Na2O3S2 (P21/c, no. 14) | r²SCAN | mean Bader charge on sodium atoms 0.89 e | mean Bader charge on sulfur atoms 1.27 e | mean Bader charge on oxygen atoms -1.44 e
GeLi2RaSe4 (I-42m, no. 121), +0.8% biaxial strain in the (001) plane | HSE06 | lowest zone-center optical phonon frequency (negative if imaginary) 55.94 cm^-1
FeO12Rb2Te3 (R-3m, no. 166) | r2SCAN shifted to the HSE06 gap | index of refraction at 589 nm for light polarized perpendicular to the c-axis 2.12 | refractive index at 589 nm for light polarized along c 2.46
BeP2 (P21/c, no. 14), at 600 K | r²SCAN | frequency at which the normalised accumulated lattice thermal conductivity for 100 nm crystallites reaches 50% 127 cm^-1 | frequency at which the normalised accumulated lattice thermal conductivity for 100 nm crystallites reaches 90% 239 cm^-1
GeO2 (Pna21, no. 33) | r²SCAN | switching energy barrier ΔE (upper limit) 58.1 meV atom⁻¹ | polar double-well depth (upper bound) 58.1 meV atom⁻¹ | E_nonpolar − E_polar 58.1 meV atom⁻¹
CuLa3S7Si (P63, no. 173) | r²SCAN | EFG V_zz (La) -8.78 ×10²¹ V/m² | quadrupole asymmetry parameter for lanthanum 0.93 | absolute value of the nuclear quadrupole coupling constant of lanthanum 43.7 MHz | highest La NQR frequency 8.49 MHz | EFG V_zz (Cu) 7.91 ×10²¹ V/m² | quadrupole asymmetry parameter for copper 0.00
TiFeRhAl (F-43m) | r²SCAN | average Bader volume per Ti atom 8.9 Å3 | average Bader volume per Fe atom 15.3 Å3 | average Bader volume per Rh atom 21.9 Å3 | average Bader volume per Al atom 5.9 Å3
AgF3Li2 (P-3m1, no. 164), at 4.5 GPa | PBEsol | median energy of optical transitions 7.965 eV
Cl6MoRb (C2/c, no. 15) | r2SCAN+U+rVV10 | effective mass of electrons 3.90 m_e
C18H12N2Se2 (C2, no. 5) | rVV10 (remark: doubtful) | effective mass of electrons 1.65 m_e
P-43m Cu3VSe4(100) on P4/nmm LaSF(001) | r2SCAN+rVV10 | closest atomic contact across the interface 2.33 angstrom
FO4PSn (Pnma, no. 62), electrons as charge carriers | HSE06+SOC | thermopower at room temperature for a doping level of 1e+18 cm⁻³ -400 μV K⁻¹ | thermopower at room temperature for a doping level of 1e+19 cm⁻³ -210 μV K⁻¹ | thermopower at room temperature for a doping level of 1e+20 cm⁻³ -67 μV K⁻¹
LaMg2O6Sb (R3, no. 146) | WC | computed E_g^dir 3.381 eV
Fe4GaY (F-43m, no. 216) | r²SCAN | E_f 0.00 eV atom⁻¹
K3CuCl5 (Ibam) | r2SCAN+rVV10 | E_above_hull 31 meV atom⁻¹ | cohesive energy per atom 3.27 eV atom⁻¹ | crystal density 2.48 g/cm3
C32H24Cl2Cu2N4O6 (P-1, no. 2) | r2SCAN+rVV10 | carbon 2p occupation number per atom 2.7 | occupied C 2p band centre relative to the VBM -5.22 eV | oxygen 2p occupation number per atom 4.8 | occupied O 2p band centre relative to the VBM -3.96 eV | chlorine 3p occupation number per atom 5.7 | occupied Cl 3p band centre relative to the VBM -1.29 eV
BaInPtZn(11-20) surface (R3m, no. 160), 9.0 Å film | PBEsol | E_vac − E_F 3.30 eV
melt-quenched amorphous La0.62Al0.38O1.21N0.2 | r2SCAN+rVV10 (remark: a learned potential made the glass) | mass per unit volume 5.371 g/cm3 | modulus of elasticity 91.161 GPa | cation coordination number (mean) 5.566 | mean nearest-neighbour bond distance 2.300 angstrom | formation energy per atom -3.225 eV atom⁻¹
LiO8Sb3 (P21/c, no. 14) | HSE06 | computed E_g (direct) 3.04 eV | computed E_gap with SO coupling 3.05 eV | computed lowest direct energy gap with spin–orbit effects 3.05 eV
Hf3Se2Te4 (P-3m1, no. 164) | r2SCAN+D3(BJ) | lowest zone-center optical phonon frequency (negative if imaginary) 17.40 cm^-1
LaO7TaY2 (Cmcm, no. 63), at 600 K | r²SCAN | frequency at which the normalised accumulated lattice thermal conductivity for 100 nm crystallites reaches 50% 76 cm^-1 | frequency at which the normalised accumulated lattice thermal conductivity for 100 nm crystallites reaches 90% 344 cm^-1
Ba3P3N7 (P2/c), (001) surface, ending in Ba over PN | r²SCAN | empty surface state depth below E_C 0.72 eV | mean in-plane tensile surface stress 1.3 N/m
Ba2SrBi2 (Ibam) | r2SCAN+rVV10 | E_above_hull 62 meV atom⁻¹ | cohesive energy per atom 3.39 eV atom⁻¹ | crystal density 5.64 g/cm3 | formation energy with SOC -1.081 eV atom⁻¹
Cl4HgMn (R-3m, no. 166) | HSE06 | computed energy gap 3.43 eV
Se3V2 (P-1, no. 2) | r²SCAN | spontaneous magnetization 0.46 T
MnO6SbZn2 (P1, no. 1) | r2SCAN+U | mean Zn on-site force constant 155 N/m | mean Mn on-site force constant 292 N/m | mean Sb on-site force constant 553 N/m | mean O on-site force constant 215 N/m
Fe2Na14O9 (P-1, no. 2) | r2SCAN+U | volume 13.9 Å³/atom
KMgPCl6 (P312), +3.6% biaxial strain in the (10-10) plane, other dimensions held | vdW-DF3-opt1 | computed energy gap 3.15 eV
C4H10O (P1, no. 1) | SevenNet-l3i5+D3(BJ) (machine-learned potential) | volume 7.6 Å³/atom [experiment: volume = 7.99 Å³/atom (110 K, diffraction)]
As2Ti6Zn (P-62m, no. 189) | PET-OMat-S (machine-learned potential) | bulk modulus B_0 129 GPa
Bi14MoO24 (P1), (1-11) surface | r²SCAN | surface energy γ 0.25 J m⁻²
NiSn3Sr (Pmn21, no. 31) | r²SCAN | density of electronic states at ε_F 0.35 per eV per atom